First-principles data

Within HSE06 + spin-orbit coupling, ordered CdTe0.75S0.25 in Pmm2 is found to have a 600 K thermoelectric power (TEP) without doping of -613 uV/K and a 900 K thermoelectric power (TEP) without doping of -423 uV/K.
Within r2SCAN, GdMoO5 in P2_1/c is found to have a separation of the two highest valence bands in the VBM spin channel of 0.00 eV.
Within r2SCAN+rVV10, K3Pu2ZrS6 in C2/m is found to have a zz component of the Zr electric-field-gradient tensor in its principal axis system of 0.97 ×10²¹ V/m², an electric field gradient asymmetry η at the zirconium nucleus of 0.27, a Zr quadrupolar coupling constant CQ (absolute value) of 4.14 MHz and a highest pure quadrupole resonance frequency of zirconium of 1.23 MHz.
Pb2BiTaO6 in Pmm2 was studied in PBEsol, where its mean atomic volume equals 16.7 Å³ per atom.
Within PET-MAD-S 1.6 (machine-learned potential), W3Rh5 in Amm2 (remark: without LO-TO splitting) is found to have a highest optical phonon frequency at Γ of 244 1/cm.
Y5Co2In4 in Pbam was studied in r2SCAN, where its zz component of the Co electric-field-gradient tensor in its principal axis system equals 6.68 ×10²¹ V/m², its electric field gradient asymmetry η at the cobalt nucleus equals 0.76, its Co quadrupolar coupling constant CQ (absolute value) equals 67.8 MHz and its highest pure quadrupole resonance frequency of cobalt equals 13.6 MHz.
Within r2SCAN, the (100) facet of Ba2Mn2O5 in C2 is found to have a surface formation energy of 1.03 J/m2.
P63/mmc Nb2AlC(0001) on Fm-3m Co2MnSi(111) was studied in r2SCAN+rVV10, where its work of separation per unit area equals 4.91 J/m2, its minimum distance across the interface d_min equals 2.28 angstrom and its contact potential difference Φ(Nb2AlC) − Φ(Co2MnSi) equals 1.03 eV.
BiCu2La3O8 in P4mm was studied in r2SCAN, where its minimum copper–oxygen bond distance d_min equals 1.99 angstrom, its minimum bismuth–oxygen bond distance d_min equals 2.31 angstrom and its minimum lanthanum–oxygen bond distance d_min equals 2.34 angstrom.
Within r2SCAN, La4PdRu2 in Fdd2 is found to have a resistivity–mean free path product along the worst axis of 50.0 ×10⁻¹⁶ Ω m².
Within rev-vdW-DF2, B1 hafnium(III) nitride is found to have a bulk elastic modulus of 283 GPa. As measured, it has a bulk modulus of 306 GPa (rock salt, from single-crystal elastic constants).
KSe4TlW in P2_1/m was studied in r2SCAN+rVV10, where its average K Bader charge equals 0.82 e, its average Tl Bader charge equals 0.64 e, its average W Bader charge equals 1.45 e and its average Se Bader charge equals -0.73 e.
Within r2SCAN+U, the (10-2) facet of Fe2Na4O5 in P2_1/c (terminated by O over Na) is found to have a surface formation energy of 1.10 J/m2.
cobalt monoarsenide in Pnma was studied in r2SCAN, where its mean atomic volume equals 13.2 Å³ per atom. When it is measured, the volume is 13.52 Å³/atom (diffraction).
CoSi2/4H-SiC (0001) was studied in r2SCAN with HSE06 band edges (remark: this method failed its lab check), where its electron injection barrier equals 0.61 eV and its hole injection barrier equals 2.53 eV. Experimentally, CoSi2 on SiC has a Schottky barrier for electrons of 1.05 eV (n-type, lightly doped) and a Schottky barrier for holes of 1.9 eV (p-type, lightly doped).
Within r2SCAN+rVV10, HgSb2 in I4_1/amd is found to have an unscreened free-carrier plasma energy ħω_p of 6.12 eV, a smallest eigenvalue of the unscreened plasma frequency tensor of 4.46 eV, a lowest plasmon energy of 14.11 eV, a localized surface plasmon resonance quality factor −ε1/ε2 at 633 nm of 0.91, an opaque-surface solar absorptance α_sol of 22 % and a light transmittance τv of a 10 nm layer of 13 %.